Computed values

Formula	Space group	Case	experiment	Method	Remark	Result
LaB6	Pm-3m	-0.8% (001) biaxial strain	unstrained LaB6 (CaB6 type, Pm-3m): resistivity = 15 μΩ cm	GGA-PBEsol	-	resistivity at 300 K 6.4 μΩ cm
CsCdAs	P4/nmm	-	-	HSEsol	-	volume 30.7 Å³/atom
SrPbAlNbO6	F-43m	-	-	HSE	-	calculated band gap 4.22 eV
SiO2	Pna21	-	SiO2 (phase not stated): band gap = 9.0 eV (300 K)	HSE06@PBE	-	calculated widest gap near the Fermi level 7.512 eV; calculated gap between filled and empty levels 7.512 eV
TiRu	Pm-3m	lattice fixed to that of ZrRu	-	GGA-PBEsol	-	resistivity at 300 K 11.5 μΩ cm
Ac2MgVO6	R-3	-	-	r2SCAN+U	-	formation energy -3.36 eV/atom
Li3AgCr2O8	C2/m	-	-	r²SCAN	-	formation energy -1.87 eV/atom
B3 AlSb	-	at 4 gigapascals	AlSb (sphalerite, F-43m) at ambient pressure: band gap = 1.58 eV (300 K, indirect)	GGA-PBEsol	-	calculated band gap 1.03 eV
TiF2	Fm-3m	-	-	GGA-PBEsol	-	lowest optical phonon at the zone centre (negative if imaginary) 314.7 cm⁻¹
double perovskite Sr2CdTeO6	-	-	-	r²SCAN	-	density 6.16 g/cm³; energy above competing phases -31 meV/atom; cohesive energy 4.57 eV/atom
LaOF	Pnma	-	LaOF (CaF2 type, Fm-3m): density = 6 g/cm³ (X-ray density from lattice constants, X-ray diffraction)	r²SCAN	-	density 6.50 g/cm³; energy above competing phases 36 meV/atom; cohesive energy 6.67 eV/atom
NaAgBi2S4	R-3m	-	-	PBEsol, harmonic	-	mean force constant of Ag by PBEsol 34 N/m
Zr2RuC	P63/mmc	-	-	WC	-	density of states within about 0.2 eV of the Fermi level 0.678 states/eV per atom
half-Heusler MnPtSn	-	-	-	r²SCAN	-	density 10.25 g/cm³; cohesive energy 4.61 eV/atom
Al2PAs	P-4m2	+4.5% (001) biaxial strain	-	GGA-PBEsol	-	volume 22.5 Å³/atom
wurtzite AlP	-	(10-10) face, film 16.7 angstroms in thickness	-	PBEsol+D3	doubtful: it includes the strain energy of another functional's geometry	surface energy 1.04 J/m2
α-cristobalite-like CO2	-	(001) face, film 4.2 angstroms in thickness	-	WC	-	surface electron affinity 3.90 eV
zinc-blende InP	-	-	hole mass = 0.4 m_e (298 K), shear modulus = 33 GPa, Young's modulus = 89 GPa, C11 = 102.2 GPa (zinc-blende, single crystal, 298 K, average of three measurements, ultrasound velocity), C12 = 57.6 GPa (cubic ZnS structure)	GGA-PBEsol	-	hole mass (harmonic mean over directions) 0.111 m_e; shear modulus (Hill average) 32.27 GPa; Young's modulus (Hill average) 83.45 GPa; elastic constant C11 94.87 GPa; elastic constant C12 53.21 GPa
LiAl(CN2)2	C2/m	-	-	r²SCAN	-	electronic permittivity 3.44; lowest optical vibration at Γ 192 cm⁻¹; highest vibration at Γ, with the longitudinal shift 2310 cm⁻¹
CaLa3Co3C3	Amm2	-	-	r²SCAN	-	density 5.38 g/cm³; cohesive energy 5.23 eV/atom; states at Fermi level 0.44 per eV per atom
SnI2	Cmcm	-	SnI2 (C2/m): optical gap = 2.57 eV (the direct exciton band, at 13 K, by polarised reflectivity, on a single crystal)	optB86b-vdW	-	calculated band gap 1.12 eV
SnSb2Te3	P-3m1	-	-	r²SCAN	-	volume 31.2 Å³/atom
Ag3VSe4	P-43m	-	-	r2SCAN+rVV10	-	magnetic moment 0.00 μB/atom
Ba4Se3S	Pm-3m	-	-	GGA-PBEsol	-	formation energy -2.07 eV/atom